First-principles data

As measured, IrAs3 (Im-3) has a density of 9.12 g/cm³ (skutterudite). Within r²SCAN, skutterudite iridium triarsenide is found to have a calculated density of 8.97 g cm⁻³, an energy relative to competing phases of -79 meV per atom and an E_coh per atom of 4.43 eV/atom.
Within PBEsol+DMFT at 600 K with a fixed double counting, paramagnetic, CrVO3 (P2/c) (double counting: fixed, kelvin: 600) is found to have a max. long-lived local moment mz (DMFT, PM phase) of 2.9 Bohr magnetons and a largest instantaneous local magnetic moment along one axis from DMFT of 3.06 Bohr magnetons.
Within linear response in PBEsol, lanthanum monohydride (Fm-3m) is found to have an electron-phonon coupling constant λ of 0.26.
ThCr2Si2-type BaPd2As2 (I4/mmm) was studied in PBE, where its volume per atom equals 21.9 Å³/atom.
Within r²SCAN+rVV10, Sc2PCl2 (R-3m) is found to have a net spin moment of 0.00 μB per atom.
Within PBEsol, AlBNAs (R3m) (at 6 GPa) is found to have a lowest zone-centre optic mode frequency (negative when imaginary) of 147.2 cm⁻¹.
europium(III) hydroxide (P2_1/m) was studied in the free ion's multiplets, where its effective magnetic moment of the free f ion at 300 K equals 3.1 Bohr magnetons.
Li8SnSi (C2/m) was studied in r²SCAN, where its ΔEf equals -0.30 eV/atom.
Ru: the Ru(0001) surface with 1 Cu, 1 O and 1 H added, structure 76e4b6 was studied in r²SCAN, where its net change in energy since the start equals -2.04 eV.
Cs3V2Br7 (Cmmm) was studied in HSE06, where its Eg (HSE06) equals 3.97 eV.
Ce2SnS5 (Pbam) was studied in r²SCAN, where its calculated density equals 5.23 g cm⁻³, its energy relative to competing phases equals 10 meV per atom, its E_coh per atom equals 4.94 eV/atom and its electronic density of states at the Fermi level N(EF) equals 0.46 per eV per atom.
In2CrBr4 (Cmce) was studied in r²SCAN+rVV10, where its site magnetic moment (max.) equals 3.56 Bohr magnetons, its μ_0M_s equals 0.21 T and its min(E_non-FM) − EFM equals 1 meV per magnetic atom.
In the lab, MgSe (phase not stated) shows a formation enthalpy of -65.2 kcal/mol (298 K). Within r²SCAN+rVV10, zinc-blende magnesium selenide (F-43m) is found to have a ΔEf of -1.45 eV/atom.
BaBeTe2 (P3m1) was studied in LDA, where its volume per atom equals 33.8 Å³/atom.
Within PBEsol, quasi-harmonic to first order, BeB2C2 (Pmmn) is found to have an αL (directional mean, 300 K, PBEsol) of 3.3 ppm/K, an average linear thermal expansion coefficient from 300 to 1000 K calculated with PBEsol of 5.7 ppm/K, a GGA-PBEsol mean Grüneisen coefficient at 300 K of 0.68 and an αV BT (300 K, PBEsol) of 1.64 MPa/K.
AlMoO(PO4)2 (I4cm) was studied in r²SCAN+U, where its calculated density equals 3.18 g cm⁻³ and its energy relative to competing phases equals -10 meV per atom.
Within PBE+D3(BJ), a sheet of BiSb3Se3Te3 (Cm) (1-layer-thick film) is found to have a cleaving energy of 0.41 J m-2.
Within vdW-DF3-opt2, Rb3Sn2HO3 (P-3m1) is found to have a calculated density of 3.91 g cm⁻³ and an energy relative to competing phases of 121 meV per atom.
TiCoCu2 (P4mm) was studied in PBEsol (remark: without LO-TO splitting), where its highest phonon wavenumber at q = 0 (without LO–TO splitting) equals 294 cm⁻¹.
Y3Al5C6 (P3m1) was studied in r²SCAN+D3, where its calculated density equals 4.28 g cm⁻³ and its energy relative to competing phases equals 23 meV per atom.
Within HSE06, Li5NBr2 (Immm) is found to have a computed band gap of 3.38 eV.
Within HSE06, Ba2B3S6Br (R-3c) is found to have a ΔEf of -1.26 eV/atom.
Within r²SCAN, CsCuO (Cmcm) is found to have a calculated density of 4.51 g cm⁻³, an energy relative to competing phases of -57 meV per atom and an E_coh per atom of 3.54 eV/atom.
Experiment gives LaCu2 (P6/mmm) at ambient pressure a volume of 20.81 Å³/atom (diffraction). Within r²SCAN, LaCu2 (P6/mmm) (under 2.5 GPa) is found to have a volume per atom of 19.9 Å³/atom.
AgMnF4 (P2_1/c) was studied in r²SCAN, where its calculated density equals 5.09 g cm⁻³, its energy relative to competing phases equals -12 meV per atom and its E_coh per atom equals 3.92 eV/atom.
As measured, unstrained ZnS (2H, P63mc) has a band gap of 3.91 eV (2 K, gap at Gamma). Within HSE06@PBE, wurtzite zinc sulphide (P6_3mc) (+0.8% uniaxial deformation along [0001]) is found to have a computed lowest direct band-gap energy E_dir of 3.432 eV.
Experimentally, In (I4/mmm) has a volume of 25.49 Å³/atom (diffraction). Within PBE, indium (I4/mmm) is found to have a volume per atom of 27.5 Å³/atom.
TlVI3 (P6_3/mmc) was studied in r²SCAN+U+rVV10, where its computed band gap equals 2.23 eV.
Hf2ZrTiN4 (Pmm2) was studied in PET-MAD-S 1.6 (machine-learned potential), where its ΔEf equals -1.93 eV/atom.
Within r²SCAN+rVV10, CsCaAlTe3 (Cmcm) is found to have a volume per atom of 37.3 Å³/atom.
Rb10Cu7Hg5Te20 (P-4m2) (wavelength: 555, thickness: 200) was studied in r²SCAN, where its CIE a* equals -6, its CIE b* equals -8, its C* value in CIELAB colour space equals 10, its integrated solar absorptance A_sol of an optically flat surface equals 59 %, its visible light transmittance of a film 200 nm thick equals 6 % and its photon-energy span of the hyperbolic band equals 1.39 eV.
A sheet of La2C2IBr (Cm) (2 ML) was studied in PBE+D3(BJ), where its cleaving energy equals 0.24 J m-2.